Calculated properties

[DFT (r2SCAN)] ScHf2Zn (I4/mmm): Sc-3d N(EF) per eV per Sc atom = 0.98, Hf-5d N(EF) per eV per Hf atom = 0.86, Zn-3d N(EF) per eV per Zn atom = 0.014
[DFT-PBEsol] N-phase NaNbO3: mean atomic volume = 11.9 Å³ per atom; vs experiment: volume 11.93 Å³/atom (84 K, diffraction)
[r²SCAN with HSE06 band edges] PdSeO4 (C2/c), C on O's site, site 8f at 0.02 0.23 0.08, in equilibrium with the phases into which the crystal would decompose: defect formation energy ΔHD,q (q = +2, EF = EV) = 4.17 eV, defect formation energy ΔHD,q (q = +1, EF = EV) = 4.42 eV, defect formation energy ΔHD,q (q = 0, EF = EV) = 5.35 eV
[hybrid DFT (HSE06)] SnGe8C (Cm): calculated bandgap = 0.00 eV
[DFT (r2SCAN)] Ni2Sb3Te (Pm): volume-specific absorption cross-section σ_abs/V of a small sphere in H₂O (400–700 nm) = 11 μm²/μm³, volume-specific absorption cross-section σ_abs/V of a small sphere in H₂O (700–1350 nm) = 4.1 μm²/μm³
[hybrid DFT (HSE06)] La2GaTe (Cmcm), (001) surface, 4.4 Å film (remark: doubtful: it includes the strain energy of another functional's geometry): surface energy σ = 0.79 J m-2
[DFT (r2SCAN)] TaNbRu4Co2 (Pmm2), neutral Co-on-Ta antisite, 32-atom cell: mean outward relaxation of the nearest neighbours around the defect = -0.070 Å, maximum displacement of a host atom from its unrelaxed position = 0.089 Å
[DFT (r2SCAN)] SmCrS3 (Pnma): maximum phonon frequency = 386 cm-1, highest LO phonon frequency at Γ = 385 cm-1, mean vibrational frequency = 220 cm-1, Debye temperature from the mean phonon frequency = 422 K, widest phononic band gap = 0 cm-1, energy of zero-point lattice vibrations = 40.9 meV per atom
[SevenNet-0+D3(BJ) (machine-learned potential)] Br (Cmce), P = 1 GPa (remark: doubtful: it relaxed to a cell whose proportions differ from the given one's by over 8%): mean atomic volume = 29.3 Å³ per atom; vs experiment: Br (Cmce) at ambient pressure: volume 31.89 Å³/atom (5 K, diffraction)
[rev-vdW-DF2] PICl6 (P-42_1m): 50th-percentile optical transition energy = 6.612 eV
[DFT (r2SCAN)] CrMn6GaN2 (P4/mmm): average atomic basin volume of chromium from Bader analysis = 15.3 Å^3, average atomic basin volume of manganese from Bader analysis = 12.1 Å^3, average atomic basin volume of gallium from Bader analysis = 18.4 Å^3, average atomic basin volume of nitrogen from Bader analysis = 9.7 Å^3
[DFT (r2SCAN)] Ba2Pd3AuGe4 (P-4m2): shear modulus = 28.3 GPa, Young's modulus (Y) = 75.9 GPa, Poisson ratio = 0.34, crystallographic density Dx = 8.36 g cm⁻³, bulk modulus (K) = 79.1 GPa, elastic anisotropy index Aᵁ = 0.87